Calculated properties

r²SCAN gives orthorhombic La2PdPtSi4 (space group Amm2, #38) a bulk modulus B of 118 GPa.
r2SCAN with HSE06 band edges predicts that MoTl in contact with a-Al2O3 (remark: a learned potential made the glass; doubtful) has a φBp of 4.405 eV.
r²SCAN gives monoclinic MgGa (space group C2/m, #12) a ΔHf of -0.12 eV atom⁻¹. In the lab, MgGa (I41/a) shows a formation enthalpy of -21.07 kJ/mol (derived from measured fusion and liquid mixing enthalpies, fusion and mixing calorimetry).
PBEsol gives orthorhombic Zn2Cd3S2Te3 (space group Imm2, #44) a lowest zone-center optical phonon frequency (negative if imaginary) of 35.11 cm-1.
r²SCAN predicts that orthorhombic Rh4ZnAl3 (space group Pmmm, #47) has an ε1 at 633 nm of 1.5 and an imaginary part of the dielectric function at 633 nm of 18.
r²SCAN predicts that orthorhombic Ca2PtIrN2 (space group Pmmm, #47) has a bulk modulus B of 123 GPa.
PBEsol predicts that hexagonal zirconium dialuminide (ZrAl2) (space group P6222, #180) has a ΔHf of -0.15 eV atom⁻¹. Measurements on ZrAl2 (P63/mmc) find a formation enthalpy of -40.8 kcal/mol (298 K).
r²SCAN gives the (100) surface of monoclinic NaZn(SO4)F (space group C2/c, #15) (terminated by O over O and NaZnSF, from the bulk band edges) a surface electron affinity (EA) of 2.42 eV.
r2SCAN+rVV10 gives a-(HfO2)0.66(SiO2)0.34 (remark: a learned potential made the glass) a dielectric constant (electronic part) of 3.51 and a static permittivity εs of 12.3.
r2SCAN+rVV10 predicts that a Pd atom occupying a Rh lattice site (PdRh) in trigonal Y3IrRhPtZn3 (space group P3, #143) (substituted fraction x = 1/6) has a density of states within about 0.4 eV of the Fermi energy of 0.528 states/eV per atom.
r2SCAN+SOC predicts that orthorhombic tungsten(VI) oxide (space group Pbcn, #60) (at 12 GPa) has a mean atomic volume of 11.7 Å³ per atom. As measured, WO3 (P21/c) at ambient pressure has a volume of 13.24 Å³/atom (diffraction).
r2SCAN+rVV10 predicts that triclinic C8H20AlNO (space group P-1, #2) has an elastic constant C44 of 6.4 GPa, an elastic constant C55 of 5.8 GPa, an elastic constant C66 of 4.9 GPa, an elastic constant C14 of 1.6 GPa, an elastic constant C15 of 2.3 GPa and an elastic constant C16 of 0.8 GPa.
r2SCAN+SOC predicts that triclinic Bi4O7 (space group P-1, #2) (remark: The undoped crystal's own electrons and holes change the coefficient by 10 μV/K or more up to 10¹⁸ per cm³ at 900 K, and the second set's often at heavier doping and lower temperature too. Those values hang on the gap, and on giving electrons and holes the same relaxation time. r2SCAN usually makes a gap too narrow. HSE06 gives these bands a gap of 2.14 eV) has a σ/τ in the direction of maximum conductivity at zero doping and T = 900 K of 0.0015 ×10¹⁸ per Ω m s, a second-highest principal conductivity over scattering time at 900 K without doping of 0.00088 ×10¹⁸ per Ω m s and an undoped σ/τ along the least conducting axis at 900 K of 0.00073 ×10¹⁸ per Ω m s.
HSE06 predicts that trigonal Hg2Zn2S3Te (space group P3m1, #156) (remark: doubtful: it includes the strain energy of another functional's geometry) has a ΔHf of -0.48 eV atom⁻¹.
PBEsol+DMFT predicts that cubic Ta3TiMn8In4 (space group Pm-3m, #221) has a largest persistent d-electron local moment in the paramagnet of 1.416 Bohr magnetons, a largest instantaneous d-shell moment m_inst of 2.384 Bohr magnetons and a mass enhancement factor of 2.772.
r²SCAN predicts that triclinic Ba2Cu2Cd2Te5 (space group P1, #1) (at 0.5 GPa) has an electron effective mass m* of 0.37 m₀.
PET-MAD-S 1.6 (machine-learned potential) gives tetragonal Nb2WAl (space group P4/mmm, #123) a bulk modulus B of 163 GPa.
r²SCAN gives the (001) surface of orthorhombic YZr3Ir2 (space group Pmc21, #26) (terminated by Y over Zr) a WF of 2.91 eV.
r2SCAN+rVV10 predicts that monoclinic Cs2Na2P2S6 (space group C2/m, #12) has a distance to the convex hull of 64 meV per atom, a cohesive energy Ec of 3.47 eV atom⁻¹ and a density ρ of 2.62 g/cm^3.
N12-SX predicts that C40 chromium disilicide has a calculated maximum bandgap in the neighbourhood of the Fermi energy of 1.446 eV and a calculated occupied-unoccupied gap of 1.446 eV. As measured, CrSi2 (P6222) has a band gap of 0.35 eV (C40 hexagonal, indirect).
r2SCAN+rVV10 gives orthorhombic Ni2Si(100) deposited on β-BaO2H2(001) a shortest interatomic distance across the interface of 2.00 Å and an interface dipole of 3.12 eV.
r2SCAN+rVV10 predicts that AgMg2GeTe4 (space group I-42m) has a DOS(EF) of 0.50 per eV per atom.
GW (G₀W₀@r2SCAN) predicts that rhombohedral barium zirconium borate (BaZr(BO3)2) (space group R-3c, #167) has a calculated minimum vertical gap between the valence and conduction bands of 7.15 eV, a QP renormalization factor Z_VBM of 0.78, a quasiparticle weight at the conduction band minimum of 0.82, a calculated band gap with SOC of 7.15 eV and a calculated minimum direct band gap with spin-orbit coupling of 7.15 eV.
r²SCAN gives hexagonal PtAg (space group P63/mmc, #194) a ΔHf of -0.07 eV atom⁻¹.
r2SCAN+rVV10 predicts that monoclinic ordered Zr2Te2.5Se0.5 (space group C2/m, #12) has a hyperbolic bandwidth of 0.32 eV and a mean imaginary dielectric constant ε₂ due to interband transitions at wavelengths of 800 to 2500 nm of 16.
r²SCAN predicts that hexagonal Ag6InSn (space group P-6m2, #187) has a mean atomic volume of 18.6 Å³ per atom.
r2SCAN+rVV10 predicts that triclinic C18H26N2O20Yb2 (space group P-1, #2) has a magnetic moment of 0.01 μ_B/atom.
r²SCAN predicts that BaPd2Zn (space group R-3m) has an interband ε2 at 0.5 eV of 38, an interband ε2 at 0.75 eV of 34, an interband ε2 at 1 eV of 18, an interband ε2 at 1.25 eV of 11, an interband ε2 at 1.5 eV of 8.7 and an interband ε2 at 2 eV of 8.5.
HSE06 predicts that trigonal NiIrTeO6 (space group P-31c, #163) has a calculated minimum vertical gap between the valence and conduction bands of 0.74 eV.
r2SCAN+rVV10 gives monoclinic zirconium trisulfide (ZrS3) (space group P21/m, #11) an average frequency weighted by the Zr partial VDOS of 191 cm-1 and an average frequency weighted by the S partial VDOS of 257 cm-1.
AM05 gives tetragonal Cs2TlCl5 (space group I4mm, #107) a median optical excitation energy of 8.514 eV.
PBEsol gives MgPb3Sn2Se6 (space group P3m1) (+1% uniaxial strain along [11-20]) an E_strain of 0.467 meV per atom and a uniaxial stress (tension positive) of 0.585 GPa.